* VPd in P4/mmm: TM calculated band gap 0.00 eV
* PdZn2Al in P6_3/mmc: HSE06 calculated band gap 0.00 eV
* CuCmOTe in P4/nmm: r²SCAN calculated band gap 1.53 eV
* Na2GeIr2S6 in C2/m: r²SCAN calculated band gap 1.98 eV
* Tl2NpO4 in I4/mmm: r²SCAN calculated band gap 1.55 eV
* Ru2Co3Si10 in R-3m, P = 2.5 GPa: LAK calculated band gap 0.00 eV
* Mg2IrTcO6 in P1: r²SCAN calculated band gap 0.66 eV
* B2PSb in R3m, ε_biax = +3% in the (0001) plane: HSEsol calculated band gap 1.09 eV
* LiH2As3O9 in P2_1/c: HSE06 calculated band gap 5.23 eV
* Ta in Im-3m, +2.4% strain applied along the [111] axis: HISS+SOC calculated band gap 0.00 eV; vs lab value: unstrained Ta (Im-3m): band gap 0 eV (a metal, no gap)
* Sr2CeTcO6 in P21/c: HSE06 calculated band gap 2.49 eV
* TaW3C2N2 in Cm, -0.8% strain applied along the [001] axis: SCAN calculated band gap 0.00 eV
* NiFeTe3 in P-6c2: HSE06 calculated band gap 0.00 eV
* KScO2 in R-3m: HSE06 calculated band gap 5.36 eV
* γ-Ag2WO4, with r2SCAN cell and atomic positions: CAM-B3LYP calculated band gap 6.48 eV; vs lab value: band gap 3.21 eV (powder, diffuse reflectance)
* HfZr2Au in P4mm: r²SCAN calculated band gap 0.00 eV
* CsLiGaF5 in C2/c: HSE06 calculated band gap 8.44 eV
* NiCrF6 in R-3: PBEsol calculated band gap 0.00 eV
* Ag5Au2 in I4/mmm, ε_biax = +1% in the (100) plane: LDA calculated band gap 0.00 eV
* chalcopyrite BeSiAs2 in I-42d: r²SCAN calculated band gap 1.32 eV
* Rb2IrBr2F4 in I4/mmm: r²SCAN calculated band gap 0.56 eV
* IrSbSe4 in C2/m: HSE06 calculated band gap 0.98 eV
* GaAl4N5 in Imm2: N12 calculated band gap 3.17 eV
* C25H32N2O7 in P1: HSE06 calculated band gap 5.14 eV